| formula | space group | system | functional | remark | result | measured |
|---|---|---|---|---|---|---|
| monoclinic CdZnSr4O6 | C2/m | pressure: 6 GPa | HSE06 hybrid DFT | - | lattice constant a 5.244 Å; lattice constant b 13.15 Å; lattice constant c 5.240 Å; density 5.830 g/cm³; mean distance to the nearest neighbour 2.172 Å; shortest distance from Zn to its first shell of neighbours 1.890 Å | - |
| tetragonal NiRu2Hf3 | P4/mmm | - | r2SCAN meta-GGA | - | lattice constant a 3.211 Å; lattice constant c 9.613 Å; density 13.34 g/cm³; mean distance to the nearest neighbour 2.772 Å | - |
| Hg3Se2Br2 | C2/m | - | revPBE | it relaxed far from the starting structure | lattice constant a 20.367 Å; lattice constant b 10.177 Å; lattice constant c 10.244 Å; cell angle β 87.43 degrees | a = 17.529, b = 9.408, c = 9.775 Å (on the paper's own axes) |
| Ca3Fe2Si3O12 | Ia-3d | - | B3LYP | - | lattice constant a 12.156 Å | a = 12.048 Å (garnet, 298 K, X-ray diffraction) |
| orthorhombic ZrHf2N | Cmmm | - | r2SCAN meta-GGA | - | lattice constant a 4.860 Å; lattice constant b 9.080 Å; lattice constant c 3.199 Å; density 10.87 g/cm³; mean distance to the nearest neighbour 2.236 Å | - |
| tetragonal CuBaAs | I41md | - | r2SCAN meta-GGA | - | lattice constant a 4.464 Å; lattice constant c 14.99 Å | - |
| tetragonal TlPd2La2 | P4/mbm | pressure: 1.5 GPa | r2SCAN meta-GGA | - | lattice constant a 7.954 Å; lattice constant c 3.887 Å; density 9.385 g/cm³; mean distance to the nearest neighbour 2.935 Å; shortest distance from Pd to its first shell of neighbours 2.820 Å; longest distance from Pd to its first shell of neighbours 3.142 Å | - |
| trigonal SnTi2Sr3O9 | P-3m1 | uniaxially strained by -1.2% along [11-20] | r2SCAN meta-GGA | - | lattice constant a 5.592 Å; lattice constant c 6.884 Å; density 5.577 g/cm³; mean distance to the nearest neighbour 2.113 Å; shortest distance from O to its first shell of neighbours 1.932 Å; longest distance from O to its first shell of neighbours 2.034 Å | - |
| tetragonal Nb5Si3 | I4/mcm | - | SCAN | - | lattice constant a 6.579 Å; lattice constant c 11.861 Å | a = 10.018, c = 5.072 Å (W5Si3 type) |
| orthorhombic FeSO4 | Pnma | - | MS2 | - | lattice constant a 8.715 Å; lattice constant b 6.808 Å; lattice constant c 4.799 Å | a = 8.704, b = 6.801, c = 4.787 Å (293 K, diffraction, on the paper's own axes) |
| Sr3Ga3Ge2TaO14 | P321 | Pb substituting for Ga, 1 in 6 | r2SCAN meta-GGA | - | lattice constant a 8.469 Å; lattice constant c 5.216 Å; mean distance from the doped site to its 4 nearest neighbours 2.183 Å; change in volume per atom 3.534 % | - |
| monoclinic Al3S4 | C2/m | - | r2SCAN meta-GGA | - | lattice constant a 12.88 Å; lattice constant b 3.495 Å; lattice constant c 6.005 Å; density 2.821 g/cm³; mean distance to the nearest neighbour 2.383 Å; β of the conventional cell 114.4 ° | - |
| Zn2GeO4 | I-42m | - | r2SCAN meta-GGA | - | lattice constant a 4.744 Å; lattice constant c 8.137 Å; density 4.850 g/cm³; mean distance to the nearest neighbour 1.817 Å | Zn2GeO4 (hexagonal, R-3): density 4.82 g/cm³ |
| high-pressure clinoenstatite (MgSiO3) | C2/c | C substituting for Si, 25% C | HSE06 hybrid DFT | - | lattice constant a 9.255 Å; lattice constant b 8.709 Å; lattice constant c 5.121 Å; mean distance from the doped site to its 4 nearest neighbours 1.590 Å; change in volume per atom -1.784 % | - |
| zinc-blende BeSe | F-43m | - | revTPSS | - | lattice constant a 5.167 Å | a = 5.139 Å (sphalerite, 298 K) |
| tetragonal Pd2EuSi2 | I4/mmm | - | GGA-PBEsol | - | lattice constant a 4.164 Å; lattice constant c 9.947 Å | a = 4.16 Å (50 K) |
| Rh2Ti | - | (010)-cut slab, ≈8-Å-thick layer | GGA-PBEsol | - | lattice constant a 5.251 Å; lattice constant b 7.792 Å; mean distance to the nearest neighbour 2.475 Å; height between the outermost atoms 6.096 Å | - |
| orthorhombic BiCuS2 | Pnma | uniaxially strained by -0.8% along [001] | r2SCAN meta-GGA | - | lattice constant a 6.235 Å; lattice constant b 3.925 Å; lattice constant c 14.34 Å; density 6.370 g/cm³; mean distance to the nearest neighbour 2.367 Å; shortest distance from Bi to its first shell of neighbours 2.569 Å | BiCuS2 (Pnma): a = 6.141, b = 3.919, c = 14.524 Å (diffraction, on the paper's own axes); unstrained BiCuS2 (emplectite, Pnma): density 6.38 g/cm³ (298 K) |
| double perovskite WCoCa2O6 | - | - | r2SCAN meta-GGA | - | lattice constant a 5.391 Å; lattice constant b 5.572 Å; lattice constant c 9.367 Å | a = 5.425 Å (powder diffraction, on the paper's own axes) |
| trigonal ZnBa2H6 | P-3m1 | - | r2SCAN meta-GGA | - | lattice constant a 5.522 Å; lattice constant c 4.561 Å; density 4.771 g/cm³; mean distance to the nearest neighbour 2.044 Å; shortest distance from Ba to its first shell of neighbours 2.728 Å; longest distance from Ba to its first shell of neighbours 2.880 Å | - |
| Tl2ZnSiTe4 | I-42m | - | r2SCAN meta-GGA | - | lattice constant a 8.573 Å; lattice constant c 6.825 Å | - |
| orthorhombic In3As2Sb | Immm | - | r2SCAN meta-GGA | - | lattice constant a 4.032 Å; lattice constant b 5.851 Å; lattice constant c 12.59 Å; density 6.892 g/cm³; mean distance to the nearest neighbour 2.823 Å | - |
| monoclinic Sn2AgNi | P21/m | uniaxially strained by -4.5% along [010] | GGA-PBEsol | - | lattice constant a 5.619 Å; lattice constant b 3.878 Å; lattice constant c 7.275 Å; density 8.988 g/cm³; mean distance to the nearest neighbour 2.652 Å; shortest distance from Sn to its first shell of neighbours 2.642 Å | - |
| monoclinic CrW3O12 | Cm | pressure: 20 GPa | r2SCAN meta-GGA | - | lattice constant a 10.26 Å; lattice constant b 10.30 Å; lattice constant c 3.757 Å; density 6.654 g/cm³; mean distance to the nearest neighbour 1.740 Å; shortest distance from O to its first shell of neighbours 1.590 Å | - |
| monoclinic CaSeO3 | P21/c | -0.75% isotropic strain within the (010) plane | r2SCAN meta-GGA | - | lattice constant a 6.353 Å; lattice constant b 6.832 Å; lattice constant c 8.130 Å; density 3.944 g/cm³; mean distance to the nearest neighbour 1.841 Å; shortest distance from O to its first shell of neighbours 1.698 Å | - |
| Mg2Pb3 | R-3m | - | GGA-PBEsol | - | lattice constant a 3.481 Å; lattice constant c 38.25 Å; density 8.315 g/cm³; mean distance to the nearest neighbour 3.183 Å; shortest distance from Pb to its first shell of neighbours 3.172 Å; longest distance from Pb to its first shell of neighbours 3.502 Å | - |
| monoclinic Zn4Au4Y2CaSr | C2/m | +1.2% isotropic strain within the (001) plane | r2SCAN meta-GGA | - | lattice constant a 17.19 Å; lattice constant b 4.575 Å; lattice constant c 7.761 Å; density 8.337 g/cm³; mean distance to the nearest neighbour 2.787 Å; shortest distance from Zn to its first shell of neighbours 2.586 Å | - |
| C15 Co2Nb | - | - | r2SCAN meta-GGA | - | lattice constant a 6.672 Å; density 9.428 g/cm³; mean distance to the nearest neighbour 2.495 Å; mean distance from Nb to its 16 nearest neighbours 2.797 Å | a = 6.777 Å (MgCu2 type) |
| monoclinic AuAsTe4 | C2/m | pressure: 6 GPa | r2SCAN meta-GGA | - | lattice constant a 12.45 Å; lattice constant b 4.137 Å; lattice constant c 6.987 Å; density 8.662 g/cm³; mean distance to the nearest neighbour 2.804 Å; shortest distance from Te to its first shell of neighbours 2.785 Å | - |
| monoclinic Zn5S3Te2 | C2 | - | r2SCAN meta-GGA | - | lattice constant a 12.67 Å; lattice constant b 5.674 Å; lattice constant c 8.970 Å; density 4.935 g/cm³; mean distance to the nearest neighbour 2.403 Å; β of the conventional cell 134.9 ° | - |
| tetragonal Sn2Ru2LaCa | P4mm | Bi_{Sn} center (site 2 of 2), 1 of 8 replaced | r2SCAN meta-GGA | - | lattice constant a 4.595 Å; lattice constant c 6.997 Å; mean distance from the doped site to its 4 nearest neighbours 2.772 Å; change in volume per atom 0.309 % | - |
| rhombohedral RhNa2CsCl6 | R-3 | pressure: 2 GPa | r2SCAN meta-GGA | - | lattice constant a 6.466 Å; lattice constant c 22.77 Å; density 2.989 g/cm³; mean distance to the nearest neighbour 2.513 Å; shortest distance from Rh to its first shell of neighbours 2.352 Å; longest distance from Rh to its first shell of neighbours 2.352 Å | - |